First-principles data

Task: estimate the r²SCAN+rVV10 result for Rb2AgFeCl6 (C2/m).
Answer: volume per atom 25 Å³ per atom

Q: What does GGA-PBEsol give for W2CoB2 (Immm)?
A: The volume per atom is 10 Å³ per atom.
When it is measured, the volume is 10.26 Å³/atom (diffraction).

Q: What does r2SCAN meta-GGA give for cubic KTaO3?
A: The volume per atom is 13 Å³ per atom.
In experiments on KTaO3 (Pm-3m), the volume is 12.69 Å³/atom (298 K, diffraction).

Q: What does PET-MAD-S 1.6 (machine-learned potential) give for Ag2S (Pn-3m)?
A: The volume per atom is 27 Å³ per atom.
Measurements on Ag2S (P21/c) find a volume of 18.93 Å³/atom (diffraction).

Q: What does GGA-PBEsol give for rutile SnO2 (P42/mnm) (at 8 GPa)?
A: The volume per atom is 12 Å³ per atom.
Experimentally, SnO2 (P42/mnm) at ambient pressure has a volume of 11.91 Å³/atom (diffraction).

Q: What does r2SCAN meta-GGA give for Sc4SnCN2 (P3m1)?
A: The volume per atom is 15 Å³ per atom.

Task: estimate the r2SCAN meta-GGA result for LuCo4In (F-43m).
Answer: volume per atom 14 Å³ per atom

Task: estimate the PBEsol+D3 result for cubic BaF2 (at 8 GPa).
Answer: volume per atom 17 Å³ per atom
Experiment gives BaF2 (Fm-3m) at ambient pressure a volume of 19.86 Å³/atom (diffraction).

Task: estimate the DFT-LDA result for rocksalt NbC (Fm-3m) (at 6 GPa).
Answer: volume per atom 11 Å³ per atom
Experimentally, NbC (Fm-3m) at ambient pressure has a volume of 11.16 Å³/atom (diffraction).

Task: estimate the GGA-PBEsol result for AlAs (+2% biaxial strain in the (111) plane).
Answer: volume per atom 24 Å³ per atom
When unstrained AlAs (F-43m) is measured, the volume is 22.67 Å³/atom (diffraction).

Task: estimate the GGA-PBE result for rock-salt TiC (Fm-3m) (+1.2% biaxial strain in the (001) plane).
Answer: volume per atom 10 Å³ per atom
In experiments on unstrained TiC (Fm-3m), the volume is 10.13 Å³/atom (diffraction).

Task: estimate the PBE+D3(BJ) result for zincblende BN (+1% biaxial strain in the (001) plane).
Answer: volume per atom 6 Å³ per atom
When unstrained BN (F-43m) is measured, the volume is 5.91 Å³/atom (diffraction).

Q: What does PET-OMat-S (machine-learned potential) give for AuCu3-type YIn3 (-1.5% biaxial strain in the (001) plane)?
A: The volume per atom is 25 Å³ per atom.
Experimentally, unstrained YIn3 (Pm-3m) has a volume of 24.33 Å³/atom (diffraction).

Task: estimate the GGA-PBEsol result for In3AlP4 (P3m1).
Answer: volume per atom 24 Å³ per atom

Q: What does r2SCAN meta-GGA give for ZrCoGa (P-62m)?
A: The volume per atom is 15 Å³ per atom.

Task: estimate the r2SCAN meta-GGA result for LaCoBeSi2 (I-4m2).
Answer: volume per atom 16 Å³ per atom

Task: estimate the PET-MAD-S 1.6 (machine-learned potential) result for AuAg2Cd (P-3m1).
Answer: volume per atom 18 Å³ per atom

Q: What does optB86b-vdW give for (NO2)PF6 (C2/m)?
A: The volume per atom is 12 Å³ per atom.

Task: estimate the Tersoff (force field) result for 2H-SiC (+1.6% biaxial strain in the (0001) plane).
Answer: volume per atom 11 Å³ per atom
When unstrained SiC (P63mc) is measured, the volume is 10.34 Å³/atom (diffraction).

Q: What does r2SCAN meta-GGA give for CsRuPt3P2 (Amm2)?
A: The volume per atom is 21 Å³ per atom.

Q: What does GGA-PBEsol give for LaBi2SbO6 (Cmc21)?
A: The volume per atom is 15 Å³ per atom.

Task: estimate the r²SCAN+D4 result for Y2CF2 (P-3m1).
Answer: volume per atom 15 Å³ per atom

Q: What does r2SCAN meta-GGA give for NbPtSi (Pnma)?
A: The volume per atom is 15 Å³ per atom.
In experiments on it, the volume is 15.00 Å³/atom (diffraction).

Task: estimate the GGA-PBEsol result for BaCu2As2 (I4/mmm).
Answer: volume per atom 20 Å³ per atom

Task: estimate the GGA-PBEsol result for Ra2BaPoO6 (Fm-3m).
Answer: volume per atom 18 Å³ per atom

Task: estimate the r2SCAN meta-GGA result for Cs3PtF (R-3c).
Answer: volume per atom 36 Å³ per atom

Q: What does r2SCAN meta-GGA give for ZnCN2 (I-42d)?
A: The volume per atom is 13 Å³ per atom.
Experimentally, it has a volume of 13.16 Å³/atom (293 K, diffraction).

Task: estimate the r2SCAN meta-GGA result for HfTi2S6 (P21/m).
Answer: volume per atom 21 Å³ per atom

Q: What does GGA-PBEsol give for B1 LiCl?
A: The volume per atom is 16 Å³ per atom.
When it is measured, the volume is 17.00 Å³/atom (diffraction).

Task: estimate the r2SCAN meta-GGA result for KFeH3 (P63/mmc).
Answer: volume per atom 13 Å³ per atom

Task: estimate the TPSS result for NaCl-type SrS.
Answer: volume per atom 28 Å³ per atom
In the lab, it shows a volume of 27.14 Å³/atom (diffraction).

Task: estimate the EAM (force field) result for Na (Im-3m).
Answer: volume per atom 39 Å³ per atom
Experiment gives it a volume of 37.71 Å³/atom (5 K, diffraction).